LuY2O4I (space group C2/m) by hybrid DFT (HSE06) -> energy of formation -3.37 eV/atom
hexagonal HoMgIn (space group P-62m) by DFT (r2SCAN) -> density 6.76 g/cm³, energy above competing phases -98 meV/atom, states at Fermi level 0.13 per eV per atom
alpha-GeSe (space group Pnma) by r2SCAN+rVV10 -> static permittivity 22.8
TiSnO3 (space group P-31m), gap: HSE06 by the Bethe-Salpeter equation (on r2SCAN's bands) -> binding energy of the lowest singlet exciton by the Bethe-Salpeter equation 0.889 eV, height of the first bright exciton above the lowest singlet 0.000 meV, total oscillator strength of the first bright exciton 0.77 per nm³, best-polarised oscillator strength of the first bright exciton 1.1 per nm³, height of the lowest singlet exciton above the lowest triplet 85.1 meV
Ta2TeSe (space group R3m) by optB86b-vdW -> energy of formation -0.36 eV/atom
monoclinic RhIrO4 (space group P21/c) by DFT (r2SCAN) -> net moment 0.00 μB/atom
tetragonal yttrium orthoniobate (space group I41/amd) by hybrid DFT (HSE06) -> electronic permittivity 3.58, lowest optical vibration at Γ 100 cm⁻¹, highest vibration at Γ, with the longitudinal shift 924 cm⁻¹
TaW (space group P4/nmm) by DFT (PBE) -> net moment 0.00 μB/atom
In2GaSc3N6 (space group Cm) by DFT (PBE) -> calculated smallest direct gap 1.646 eV
β-copper(I) gallium oxide by DFT (r2SCAN) -> hole mass in the heaviest direction 34.13 mₑ, holes' distance to the next band at their edge 0.00 eV, electrons' least distance to the next band, among the states near their edge 3.19 eV, holes' least distance to the next band, among the states near their edge 0.00 eV
tetragonal bismuthyl chloride (space group P4/nmm) by r2SCAN+rVV10 -> density 7.76 g/cm³, energy above competing phases -121 meV/atom, cohesive energy 3.74 eV/atom; vs lab value: density 7.72 g/cm³ (tetragonal, 298 K)
hexagonal CsPtAg (space group P-6m2) by DFT (r2SCAN) -> volume 31.6 Å³/atom
trigonal AuAg2In (space group P-3m1) by PET-OMAD-S (machine-learned potential) -> elastic constant C44 43.77 GPa, Poisson's ratio (Hill average) 0.366, longitudinal speed of sound in a polycrystal 3.453 km/s, transverse speed of sound in a polycrystal 1.586 km/s, elastic Debye temperature 202.5 K
hexagonal ZrReSi (space group P-62m) by DFT (PBE) -> energy of formation -0.77 eV/atom
orthorhombic SrOsH8 (space group Ccce) by r2SCAN+rVV10 -> energy of formation -0.36 eV/atom
Al2ScInN4 (space group P4mm) by DFT (PBEsol) (remark: without LO-TO splitting) -> top optical phonon 759 cm-1
CsSrY2Te4 (space group R-3m) by DFT (PBE) -> volume 36.3 Å³/atom
KH2I2 (space group P-4m2) by DFT (r2SCAN) -> energy of formation -0.66 eV/atom
BiSb5Se2Te7, 2D sheet by hybrid DFT (HSE06) -> calculated band gap 0.98 eV
NaCaScF6 (space group P-6) by DFT (r2SCAN) -> volume 11.1 Å³/atom
zincblende boron nitride, -1% biaxial strain in the (001) plane by RPBE -> hole mass (harmonic mean over directions) 0.523 m_e, energy relative to the unstrained cell 3.266 meV/atom, mean in-plane stress, positive in tension -8.826 GPa
monoclinic Mo2IBr6 (space group Cm) by DFT (r2SCAN) -> largest atomic moment 1.90 μB, magnetisation 0.00 T, lead of parallel spins over the best other order -122 meV per magnetic atom
tetragonal CaRu2P2 (space group I4/mmm) by DFT (r2SCAN) -> density 6.24 g/cm³, energy above competing phases -160 meV/atom, cohesive energy 5.32 eV/atom, states at Fermi level 0.25 per eV per atom
4H polytype of SiC containing 10^16.7 Mg dopant atoms/cm³ after growth at 1800 °C in a 10^−1 bar hydrogen ambient with anion share 1 by r2SCAN (remark: hydrogen from H2 or its compound with the anion, whichever gives it the lower chemical potential) -> acceptor level 0.268 eV, supersaturation -0.105 eV
CaF2-type cobalt disilicide by DFT-LDA -> density of states within about 0.2 eV of the Fermi level 0.350 states/eV per atom, mean Fermi velocity 7.406 10⁵ m/s
AlB2-type HfB2 (space group P6/mmm), at 10 GPa by DFT (r2SCAN) -> resistivity times mean free path, ρλ (along c) 22.89 10⁻¹⁶ Ω m²
rhombohedral MnTcBr6 (space group R3), double counting: following, kelvin: 600 by PBEsol+DMFT at 600 K -> magnetic ions' share of the states at the poorer edge of the gap by DMFT, taken as 0 if there is no gap or a wide band sets it 26 %
rhombohedral SnGeSSe (space group R3m), -1.5% biaxial strain in the (0001) plane by PET-OMat-S (machine-learned potential) -> energy relative to the unstrained cell 2.257 meV/atom, mean in-plane stress, positive in tension -0.819 GPa
trigonal CaCuTeI (space group P3m1) by HSE06+D3 -> energy of formation -1.14 eV/atom
orthorhombic dilithium selenide (space group Pnma) by r2SCAN+D4 -> volume 16.6 Å³/atom; vs lab value: Li2Se (Fm-3m): volume 18.05 Å³/atom (diffraction)
tetragonal Ba3Nb2O7 (space group I4/mmm) by DFT (PBEsol) -> energy of formation -2.91 eV/atom
magnesite (MgCO3) (space group R-3c) by DFT (PBEsol) (remark: without LO-TO splitting) -> top optical phonon 1448 cm-1; vs lab value: highest zone-centre phonon 1446 cm⁻¹ (single crystal, Raman)